First-principles data

B2 AuZn (Pm-3m) by r2SCAN → net magnetization 0.00 μ_B/atom
ordered Hf<sub>0.5</sub>Ti<sub>0.5</sub>Cl<sub>3</sub> (Fm-3m, No. 225) by sX-LDA → net magnetization 0.25 μ_B/atom
ordered Fe<sub>2</sub>Sb<sub>0.5</sub>As<sub>0.5</sub> (Imma, No. 74) by WC → net magnetization 1.34 μ_B/atom
Zr6CoAl2 (P-62m) by r2SCAN → net magnetization 0.14 μ_B/atom
UCuP2 (I4/mmm) by LDA → net magnetization 0.35 μ_B/atom [experimental value: saturation moment per atom 0.245 μB (single crystal, magnetisation)]
BaWNF<sub>5</sub> (P2<sub>1</sub>, No. 4) by HSE06 → net magnetization 0.00 μ_B/atom
Ba3GaO (Pm-3m) by r2SCAN+rVV10 → net magnetization 0.15 μ_B/atom
Y2MnZrS6 (R3), +1.6% biaxial strain in the (10-10) plane, other dimensions held by HSE06 → net magnetization 0.50 μ_B/atom
Ni<sub>2</sub>PtNpO<sub>8</sub> (Cmmm, No. 65) by r2SCAN+U → net magnetization 0.42 μ_B/atom
Fr<sub>2</sub>MnI<sub>4</sub>Cl<sub>2</sub> (I4/mmm, No. 139) by WC → net magnetization 0.35 μ_B/atom
Ti<sub>8</sub>IrPt<sub>7</sub>Ge<sub>8</sub> (Imm2, No. 44) by r2SCAN (remark: the magnetic order is undecided) → net magnetization 0.03 μ_B/atom
KCu3AuTe2 (P4/nmm) by r2SCAN → net magnetization 0.00 μ_B/atom
Y<sub>3</sub>ZnC (Pnma, No. 62) by r2SCAN → net magnetization 0.00 μ_B/atom
ordered Ta<sub>0.5</sub>Nb<sub>0.5</sub>C (R-3m, No. 166) by r2SCAN → net magnetization 0.00 μ_B/atom
V2SiO6 (P21/m) by r2SCAN+U → net magnetization 0.00 μ_B/atom
MnCo<sub>2</sub>Ga<sub>3</sub> (P4/mmm, No. 123) by LDA → net magnetization 0.41 μ_B/atom
TlAgFe<sub>2</sub>I<sub>8</sub> (C2/m, No. 12) by r2SCAN+U+rVV10 → net magnetization 0.00 μ_B/atom
Mg<sub>16</sub>Ge<sub>10</sub>Si<sub>6</sub>AsN<sub>31</sub> (P1, No. 1) by r2SCAN → net magnetization 0.00 μ_B/atom
1T-MnSe<sub>2</sub>, +2.25% biaxial strain in (0001), no Poisson relaxation by LDA → net magnetization 0.96 μ_B/atom [experimental value: MnSe2 (P-3m1): saturation moment per atom 1.3 μB (monolayer, film, approximate, MBE-grown on GaSe-seeded GaAs)]
W3O8 (C2/m) by r2SCAN+U → net magnetization 0.00 μ_B/atom
La<sub>2</sub>AlTe (C2/m, No. 12) by r2SCAN → net magnetization 0.10 μ_B/atom
Ca<sub>2</sub>CoRhSn<sub>4</sub> (Amm2, No. 38) by r2SCAN → net magnetization 0.00 μ_B/atom
RbPa<sub>2</sub>Br<sub>8</sub> (P-1, No. 2) by r2SCAN+rVV10 → net magnetization 0.27 μ_B/atom
V<sub>4</sub>Co<sub>4</sub>Zn<sub>3</sub>Cu (I4mm, No. 107), fixed V<sub>4</sub>Ru<sub>4</sub>Zn<sub>3</sub>Cu cell by PBEsol → net magnetization 0.07 μ_B/atom